DFT results

Crystal & Space group & Case & experiment & Method & Remark & Result \\
\hline
GaPTe$_2$Se$_2$ & P1 & - & - & DFT (r2SCAN) & doubtful & hole mass (harmonic mean over directions) 0.693 m_e \\
beta-Si$_3$N$_4$ & - & -2.4% uniaxial strain along [0001] & - & GFN1-xTB (tight binding) & - & hole mass (harmonic mean over directions) 1.784 m_e; energy relative to the unstrained cell 6.866 meV/atom; uniaxial stress, positive in tension -8.159 GPa \\
SrBaCs$_2$Sb$_2$ & Pccm & 1 + 1 superlattice & - & DFT-PBEsol & - & hole mass (harmonic mean over directions) 1.395 m_e; shear modulus (Hill average) 6.21 GPa; Young's modulus (Hill average) 16.29 GPa; Poisson's ratio (Hill average) 0.311; longitudinal speed of sound in a polycrystal 2.318 km/s; transverse speed of sound in a polycrystal 1.215 km/s \\
Mg$_4$STe$_3$ & Amm2 & - & - & DFT (r2SCAN) & - & hole mass (harmonic mean over directions) 0.493 m_e \\
CdLiCsO$_2$ & P3m1 & - & - & MVS & - & hole mass (harmonic mean over directions) 1.379 m_e \\
YLaO$_2$Te & I4mm & - & - & rVV10 & - & hole mass (harmonic mean over directions) 0.489 m_e \\
Mo$_2$W$_2$SeTe$_7$ & P3m1 & +1% uniaxial strain along [1-100] & - & rev-vdW-DF2 & - & hole mass (harmonic mean over directions) 1.462 m_e; energy relative to the unstrained cell 0.929 meV/atom; uniaxial stress, positive in tension 1.241 GPa \\
Cu$_2$Ba$_2$STe$_2$ & C2/m & - & - & DFT-PBEsol & - & hole mass (harmonic mean over directions) 0.516 m_e; shear modulus (Hill average) 22.31 GPa; Young's modulus (Hill average) 57.56 GPa; highest zone-centre vibration of the computed cell 268.4 cm⁻¹; Poisson's ratio (Hill average) 0.290; longitudinal speed of sound in a polycrystal 3.493 km/s \\
Bi$_2$Te$_3$ & C2/m & - & Bi2Te3 (R-3m): hole mass 0.21 m_e (300 K), shear modulus 18 GPa (polycrystal, 300 K, resonant ultrasound), Young's modulus 32.4 GPa (single crystal, bulk, nanoindentation) & rev-vdW-DF2 & doubtful: it relaxed to a cell whose proportions differ from the given one's by over 8% & hole mass (harmonic mean over directions) 0.200 m_e; shear modulus (Hill average) 12.29 GPa; Young's modulus (Hill average) 32.02 GPa; elastic constant C11 54.50 GPa; elastic constant C12 19.86 GPa \\
AlGaP$_2$ & P$\bar{4}$m2 & at 2 GPa & - & DFT-PBEsol & - & hole mass (harmonic mean over directions) 0.290 m_e \\
ScSbSe3 & - & sheet, +1.6% biaxial strain in its plane & - & DFT (r2SCAN) & - & hole mass (harmonic mean over directions) 0.423 m_e; energy relative to the unstrained cell 4.229 meV/atom; mean in-plane stress, positive in tension 1.595 N/m \\
Ba$_3$Na$_3$AsSb$_2$ & P$\bar{6}$2m & - & - & DFT-PBEsol & - & hole mass (harmonic mean over directions) 0.236 m_e; shear modulus (Hill average) 19.79 GPa; Young's modulus (Hill average) 48.64 GPa; elastic constant C11 50.49 GPa; elastic constant C12 16.62 GPa \\
MgAl2SeS3 & Cm & - & - & DFT (r2SCAN) & doubtful & hole mass (harmonic mean over directions) 0.931 m_e \\
PbMgSSe & C2/m & - & - & GAM & - & hole mass (harmonic mean over directions) 0.829 m_e \\
PbCs$_2$Cl$_3$I & I4mm & - & - & TASK & - & hole mass (harmonic mean over directions) 0.540 m_e \\
B2 SrO & - & at 5 GPa & - & TASK & doubtful & hole mass (harmonic mean over directions) 0.694 m_e \\
C$_{13}$H$_{11}$Br$_2$N$_2$Sb & Cm & -1% biaxial strain in the (001) plane & - & DFT (LDA) & doubtful: the cell may not be fully relaxed & hole mass (harmonic mean over directions) 4.497 m_e \\
Mo4Se3Te5 & Cm & - & - & r²SCAN+rVV10 & - & hole mass (harmonic mean over directions) 1.508 m_e \\
Sn4Se7S & Cm & - & - & r²SCAN+rVV10 & - & hole mass (harmonic mean over directions) 0.528 m_e \\
C2H6Se6 & P21/c & -1% uniaxial strain along [010] & - & HSE06+D3 & doubtful & hole mass (harmonic mean over directions) 2.676 m_e \\
Na2MgSnS4 & I-42m & - & - & DFT (r2SCAN) & doubtful & hole mass (harmonic mean over directions) 0.829 m_e \\
K2SrZn2S4 & C2/m & - & - & MVS & - & hole mass (harmonic mean over directions) 0.948 m_e \\
Al$_4$Cu$_4$Se$_7$S & Imm2 & - & - & DFT-PBEsol & - & hole mass (harmonic mean over directions) 0.323 m_e \\
RbLi2VO4 & I-42m & - & - & LMBJ & - & hole mass (harmonic mean over directions) 2.671 m_e \\
KBa2O6I & R-3 & - & - & vdW-DF-cx & doubtful: the cell's symmetry or starting geometry may have kept it from a lower structure & hole mass (harmonic mean over directions) 2.574 m_e \\
GaAl$_3$P$_4$S$_{12}$Se$_4$ & P1 & +1% biaxial strain in the (001) plane & - & DFT (r2SCAN) & - & hole mass (harmonic mean over directions) 0.973 m_e; energy relative to the unstrained cell 0.701 meV/atom; mean in-plane stress, positive in tension 0.529 GPa \\
CaSb2O4 & I4/mmm & - & - & SCAN & - & hole mass (harmonic mean over directions) 1.940 m_e \\
CN$_2$OS$_2$ & P2$_1$2$_1$2$_1$ & - & - & HSE06+D3(BJ) & doubtful & hole mass (harmonic mean over directions) 5.838 m_e \\
PdAs2 & C2/c & - & - & EV93 & - & hole mass (harmonic mean over directions) 0.246 m_e \\
XeCl2 & I4/mmm & - & - & rVV10 & doubtful & hole mass (harmonic mean over directions) 7.626 m_e \\
Ca2AsF & Pmmn & - & - & DFT (r2SCAN) & - & hole mass (harmonic mean over directions) 0.365 m_e; highest zone-centre vibration of the computed cell 327.2 cm⁻¹ \\
BiCaSe$_2$Br & C2/m & -1.5% biaxial strain in the (001) plane & - & DFT (r2SCAN) & - & hole mass (harmonic mean over directions) 1.638 m_e; energy relative to the unstrained cell 3.095 meV/atom; mean in-plane stress, positive in tension -1.050 GPa \\